NiPd6Cu (space group P4/mmm) by r²SCAN => real permittivity ε′ at 633 nm -16, imaginary part of the dielectric function at 633 nm 19
Cr2RhTe4 (space group Fdd2, orthorhombic) by r²SCAN => average QTAIM atomic volume of Cr 12.6 Å³, average QTAIM atomic volume of Rh 17.8 Å³, average QTAIM atomic volume of Te 31.3 Å³
CeCr(PO4)2 (space group P-3, trigonal) by r2SCAN+U shifted to the HSE06 gap => direct absorption onset at α = 1 μm⁻¹ 6.20 eV, computed absorption edge offset above E_g 1.48 eV, direct absorption onset at α = 10 μm⁻¹ 7.04 eV, α_direct at λ = 589 nm 0.00 per μm, photovoltaic efficiency limit of a 0.5 μm film from direct optical transitions 0.0 %
ScCo2C (space group P6222) by PBEsol+DMFT => highest long-lived on-site d-electron moment in the paramagnetic (PM) phase 0.205 Bohr magnetons, highest instantaneous on-site magnetic moment of the d electrons 1.425 Bohr magnetons, quasiparticle mass renormalization 1.396
Pa4H15 (space group I-43d) by r²SCAN => shortest H–H distance 2.14 Å, Pa–H nearest-neighbor distance 2.22 Å
AlP (aluminium phosphide) (space group P42/mnm, tetragonal), +3% biaxial strain in (100), no Poisson relaxation by r²SCAN => frequency of the lowest Γ-point optical mode (negative values denote imaginary frequencies) 68.73 cm^-1, direction-averaged optical dielectric constant 7.186, zero-frequency electronic refractive index (directional average) 2.681; vs experiment: unstrained AlP (F-43m): refractive index 3.03 (near the band gap wavelength); unstrained AlP (sphalerite, F-43m): electronic permittivity 7.5 (derived from refractive index measurements)
BaZn2In2 (space group I4/mmm, tetragonal) by r²SCAN => formation energy per atom -0.41 eV atom⁻¹
CdPo (space group F-43m) by r2SCAN + SOC (remark: The undoped crystal's own electrons and holes change the coefficient by 10 μV/K or more up to 10¹⁹ per cm³ at 300 K, up to 10¹⁹ at 600 K and up to 10²⁰ at 900 K, and the second set's often at heavier doping and lower temperature too. Those values, of which some even have their sign reversed, hang on the gap, and on giving electrons and holes the same relaxation time. r2SCAN can close a real gap. HSE06 gives these bands no gap) => Seebeck coefficient S of the undoped material at 300 K -54 μV/K, Seebeck coefficient S of the undoped material at 600 K -48 μV/K, Seebeck coefficient S of the undoped material at 900 K -43 μV/K
orthorhombic YAlO3(001) on top of orthorhombic perovskite NdGaO3(100) by r2SCAN+rVV10 => work of separation 3.80 J/m2, shortest nearest-neighbour distance across the interface 1.86 Å, potential step due to the interface dipole -0.0737 eV
LaMg3Ga2 (space group C2/m, monoclinic) by r²SCAN => shortest Ga–Ga distance 2.43 Å, Mg–Ga nearest-neighbor distance 2.69 Å, La–Ga nearest-neighbor distance 3.26 Å
Na2SrGeS4 (space group R3c, rhombohedral) by GGA-PBEsol => unit cell dimension a 23.479 Å, lattice parameter c 6.900 Å; vs experiment: a = 23.543, c = 6.946 Å (296 K, diffraction)
β-cadmium orthotellurate by r²SCAN => ΔE(VB1–VB2) 0.00 eV